Computed values

trigonal Zn2SrP2 (P-3m1, trigonal)
functional: DFT (PBEsol)
mean atomic volume: 19.8 Å³/atom

Y2ScGaN4 (R3m)
functional: PET-OMAD-S (machine-learned potential)
mean atomic volume: 12.2 Å³/atom

monoclinic Ta3InO9 (C2/c, monoclinic)
functional: HSE06 hybrid DFT
mean atomic volume: 19.2 Å³/atom

hexagonal AlAgY (P-62m, hexagonal)
functional: r2SCAN meta-GGA
mean atomic volume: 21.2 Å³/atom

monoclinic YbCsP2O7 (P21/c, monoclinic)
functional: r2SCAN meta-GGA
mean atomic volume: 16.4 Å³/atom
experiment: volume = 16.20 Å³/atom (diffraction)

LaCoSiP (P4/nmm)
functional: HSE06 hybrid DFT
mean atomic volume: 18.9 Å³/atom

orthorhombic In2MgCu2S5 (C2221, orthorhombic)
functional: r2SCAN meta-GGA
mean atomic volume: 21.4 Å³/atom

tetragonal Ta2TiO6 (P42/mnm, tetragonal)
functional: r2SCAN meta-GGA
mean atomic volume: 11.6 Å³/atom

Ca3GeO (Imma), +1.5% biaxial strain in the (001) plane
functional: MACE-MPA-0+D3(BJ) (machine-learned potential)
mean atomic volume: 21.4 Å³/atom
experiment: unstrained Ca3GeO (Pm-3m): volume = 21.14 Å³/atom (diffraction)

monoclinic Co4Mn4GeSi3 (Pm, monoclinic)
functional: r2SCAN meta-GGA
mean atomic volume: 12.2 Å³/atom

Nb2C (P-3m1)
functional: r2SCAN meta-GGA
mean atomic volume: 14.1 Å³/atom

orthorhombic Cu2SrTe2 (Fmmm, orthorhombic)
functional: PET-OMat-S (machine-learned potential)
mean atomic volume: 24.6 Å³/atom

SrP2S6 (C2/c)
functional: r²SCAN+rVV10
mean atomic volume: 24.4 Å³/atom

orthorhombic RhCoFeV (Pmmm, orthorhombic)
functional: r2SCAN meta-GGA
remark: doubtful
mean atomic volume: 12.5 Å³/atom

Cs4Pt3Hg10 (I4/mmm)
functional: r2SCAN meta-GGA
mean atomic volume: 34.4 Å³/atom

hexagonal Pb3Th5B (P63/mcm, hexagonal)
functional: r2SCAN meta-GGA
mean atomic volume: 29.1 Å³/atom

triclinic K2B4O7 (P-1, triclinic)
functional: rVV10
mean atomic volume: 12.0 Å³/atom
experiment: volume = 11.92 Å³/atom (diffraction)

chalcopyrite AlGaAs2
functional: DFT (PBEsol)
mean atomic volume: 22.8 Å³/atom

Ti3Ta (Pmm2)
functional: r2SCAN meta-GGA
mean atomic volume: 17.6 Å³/atom

triclinic HfY6GdSi8O28 (P1, triclinic)
functional: r2SCAN meta-GGA
mean atomic volume: 12.8 Å³/atom

triclinic NbSc2LaS6 (P-1, triclinic)
functional: r²SCAN+rVV10
mean atomic volume: 21.4 Å³/atom

CaV0.25Mo0.75O3 (Pnma, orthorhombic), random-alloy phase
functional: r²SCAN+U
mean atomic volume: 11.7 Å³/atom

monoclinic Zr2HfN (C2, monoclinic)
functional: DFT (PBEsol)
mean atomic volume: 17.5 Å³/atom

tetragonal Co8Fe2WNb (P-4m2, tetragonal), +1.5% isotropic strain within the (100) plane
functional: CHGNet 0.3.0 (machine-learned potential)
mean atomic volume: 12.1 Å³/atom

rhombohedral RhLi2NaCl6 (R3, rhombohedral)
functional: r2SCAN meta-GGA
mean atomic volume: 20.4 Å³/atom

rhombohedral ScLaSe2 (R3m, rhombohedral)
functional: r2SCAN meta-GGA
mean atomic volume: 24.4 Å³/atom

trigonal SnNa2F6 (P-31m, trigonal)
functional: r2SCAN meta-GGA
mean atomic volume: 13.5 Å³/atom

tetragonal Ga2Au7AgSb2 (I4/mmm, tetragonal)
functional: r2SCAN meta-GGA
mean atomic volume: 21.2 Å³/atom

AgCd3(CO3)4 (C2)
functional: r2SCAN meta-GGA
mean atomic volume: 12.0 Å³/atom

monoclinic Au3Co3Fe (Cm, monoclinic), -3% axial strain in the [100] direction
functional: DFT (PBEsol)
mean atomic volume: 13.5 Å³/atom

Ba2CaUS6 (P21/c)
functional: r²SCAN+rVV10
mean atomic volume: 27.2 Å³/atom

orthorhombic In3PdSr4 (Pmm2, orthorhombic)
functional: r2SCAN meta-GGA
mean atomic volume: 34.0 Å³/atom